compound & symmetry & system & method & result & experiment \\
\hline
TiMo2 & P-3m1 & - & EAM (force field) & softest optical mode frequency at q = 0 (negative if unstable) 149.9 1/cm & - \\
Zn$_2$CaP$_2$ & P$\bar{3}$m1 & -2% uniaxial strain along [0001] & DFT (PBEsol) & softest optical mode frequency at q = 0 (negative if unstable) 92.98 1/cm; mean phonon thermal conductivity κ$_{ph}$ at a temperature of 300 K 7.490 W/m·K; 300 K lattice thermal conductivity (LTC) transverse to the c axis 8.421 W/m·K; lattice thermal conductivity parallel to c (300 K) 5.630 W/m·K; average κ$_L$ at 300 K (isotopically pure) 7.751 W/m·K & unstrained Zn2CaP2 (P-3m1): thermal conductivity = 3.3 W/(m K) (295 K, experimental lattice thermal conductivity) \\
hexagonal ZnS & - & started as wurtzite & DFT (PBEsol) & softest optical mode frequency at q = 0 (negative if unstable) 69.06 1/cm; mean phonon thermal conductivity κ$_{ph}$ at a temperature of 300 K 41.07 W/m·K; 300 K lattice thermal conductivity (LTC) transverse to the c axis 41.10 W/m·K; lattice thermal conductivity parallel to c (300 K) 41.01 W/m·K; average κ$_L$ at 300 K (isotopically pure) 46.79 W/m·K & ZnS (phase not stated): thermal conductivity = 0.26 W/(cm K) (300 K); ZnS (wurtzite, P63mc): thermal conductivity = 27 W/(m K) (in the basal plane); ZnS (zincblende, F-43m): thermal conductivity = 0.264 W/(cm K) (273 K) \\
Al$_2$PAs & R$\bar{3}$m & - & PET-OMat-S (machine-learned potential) & softest optical mode frequency at q = 0 (negative if unstable) 100.7 1/cm & - \\